r2SCAN+U+rVV10 run on V3O6H [Cm] finished: volume = 9.6 Å³ per atom
PET-OMat-S+D3(BJ) (machine-learned potential) run on ZrNCl [R-3m], at 6 GPa finished: volume = 15.7 Å³ per atom; vs lab value: ZrNCl (R-3m) at ambient pressure: volume 17.29 Å³/atom (diffraction)
AM05 run on AlRu2Ta3 [P4/mmm] finished: volume = 16.0 Å³ per atom
DFT-PBEsol run on SnSiO4 [I-4], -3.6% uniaxial strain along [001] finished: volume = 17.7 Å³ per atom
r2SCAN+rVV10 run on Mn2SeS [I-42d] finished: largest altermagnetic splitting = 0.19 eV, mean altermagnetic splitting = 0.031 eV, lead of the best altermagnetic order over the best other = 4.2 meV per magnetic atom
DFT-PBEsol run on Tb2Ca3Si3O12 [Ia-3d] (remark: 4f moments left out) finished: magnetic moment = 0.00 μB per atom
PBE0@PBE run on GeZrO4 [P21/m] finished: calculated smallest direct gap = 6.530 eV
DFT-PBE run on Cr3Si-type AlMo3 finished: density of states within about 0.4 eV of the Fermi level = 0.445 states/eV per atom
DFT-PBEsol run on C15 CaIr2 [Fd-3m], on the lattice of YIr2 finished: density of states within about 0.2 eV of the Fermi level = 0.953 states/eV per atom, Drude plasma energy (mean over directions) = 3.595 eV, resistivity times mean free path, ρλ (mean over directions) = 11.86 10⁻¹⁶ Ω m²
r2SCAN, harmonic run on IrCaH3 [Pm-3m], element: Ir finished: lowest optical phonon at Γ (negative if imaginary) by r2SCAN = 159 cm⁻¹, highest phonon at Γ without the LO shift by r2SCAN = 1164 cm⁻¹, lowest phonon among the waves that double the cell (negative if imaginary) by r2SCAN = 73 cm⁻¹, most imaginary phonon (negative, or 0 if there is none) by r2SCAN = 0 cm⁻¹, top of the phonon spectrum by r2SCAN = 1464 cm⁻¹, mean phonon frequency by r2SCAN = 612 cm⁻¹
DFT-PBE run on PdAsBr [P212121] finished: density of states within about 0.4 eV of the Fermi level = 0.420 states/eV per atom
revPBE+D3(BJ) run on SnPbO2 [P4/nmm], 2D slab, N = 3 layers finished: cleavage energy = 0.65 J/m²
DFT-r2SCAN run on CrAgS2 [R3m] finished: density-of-states mass of the electrons = 2.50 mₑ, electron mass in the lightest direction = 0.62 mₑ, electron mass in the heaviest direction = 0.98 mₑ, electrons' distance to the next band at their edge = 0.64 eV, density-of-states mass of the holes = 2.88 mₑ, hole mass in the lightest direction = 1.51 mₑ
r2SCAN+rVV10 run on SrH2SO [P21/m] finished: volume = 16.0 Å³ per atom
r2SCAN+rVV10 run on PaNF2 [Cmcm] finished: volume = 15.7 Å³ per atom
r2SCAN+rVV10 run on SeO2 [Pmc21], (001) plane strained biaxially by +2% finished: calculated smallest direct gap = 3.849 eV
DFT-PBEsol run on ThLa3 [Pm-3m] finished: magnetic moment = 0.00 μB per atom
DFT-r2SCAN run on BaC2 [P4/mmm] finished: calculated least direct gap = 2.64 eV
DFT-PBEsol run on W2Zr [Fd-3m], (110) plane strained biaxially by +1% finished: phonon-limited resistivity at 300 K = 11.9 μΩ cm
DFT-PBEsol run on fcc Ir [Fm-3m], (001) plane strained biaxially by +3% finished: resistivity from phonons at 300 K (in the basal plane) = 5.586 μΩ cm, resistivity from phonons at 300 K (along c) = 6.020 μΩ cm, electron-phonon coupling constant λ = 0.482, electrons' mean free path at 300 K = 7.072 nm; vs lab value: unstrained Ir (Fm-3m): resistivity 5.29 μΩ cm (291 K), electron–phonon coupling constant 0.34 (by McMillan's formula); unstrained Ir (fcc, Fm-3m): resistivity 4.7 μΩ cm
r2SCAN+rVV10 run on KH4F5 [I41/a] finished: density = 1.93 g/cm³, energy above competing phases = -1 meV/atom, cohesive energy = 3.50 eV/atom; vs lab value: density 1.7 g/cm³ (scheelite type, single crystal, X-ray density, single-crystal X-ray diffraction)
r2SCAN+rVV10 run on (10-11)-oriented Ba3PN surface [P63/mmc] (remark: perhaps lowered by a distortion) finished: surface energy = 0.57 J/m²
r2SCAN+rVV10 run on RhSiTe3 [R-3] finished: magnetic moment = 0.00 μB per atom
DFT-PBE run on Ru3TaNb2 [P4/mmm] finished: calculated band gap = 0.00 eV
PBE0@PBE run on BNO4 [I-4] finished: calculated band gap = 9.87 eV
r2SCAN+rVV10 run on NiCuRb2Cl6 [Cmmm] finished: density = 3.70 g/cm³, energy above competing phases = 37 meV/atom, cohesive energy = 3.37 eV/atom
DFT-PBEsol run on fcc Au, biaxially strained by +3% in the (110) plane, cell otherwise fixed finished: density of states within about 0.2 eV of the Fermi level = 0.295 states/eV per atom, mean Fermi velocity = 13.13 10⁵ m/s, Drude plasma energy (mean over directions) = 8.669 eV, resistivity times mean free path, ρλ (mean over directions) = 8.720 10⁻¹⁶ Ω m², mean in-plane stress, positive in tension = 9.127 GPa; vs lab value: unstrained Au (Fm-3m): plasma energy 8.7 eV
PBE0@PBE run on SnRbAs [P63mc], at the lattice parameters of KSnAs (remark: doubtful: the step to a band edge, which was taken from another method's bands, may not hold here) finished: calculated smallest direct gap = 1.221 eV
GW (G0W0@PBEsol) run on NaPF6 [Fm-3m] finished: calculated band gap = 12.62 eV
DFT-PBEsol run on WZrSi [P3m1] finished: resistivity times mean free path, ρλ (mean over directions) = 14.67 10⁻¹⁶ Ω m², resistivity times mean free path, ρλ (in the basal plane) = 12.04 10⁻¹⁶ Ω m², resistivity times mean free path, ρλ (along c) = 26.10 10⁻¹⁶ Ω m², Poisson's ratio (Hill average) = 0.393, longitudinal speed of sound in a polycrystal = 4.658 km/s, transverse speed of sound in a polycrystal = 1.955 km/s
EAM (force field) run on L10 CoPt [P4/mmm] finished: bulk modulus = 236 GPa
DFT-HSE06 run on Pb2IBr2Cl [Pmn21] finished: calculated least direct gap = 3.71 eV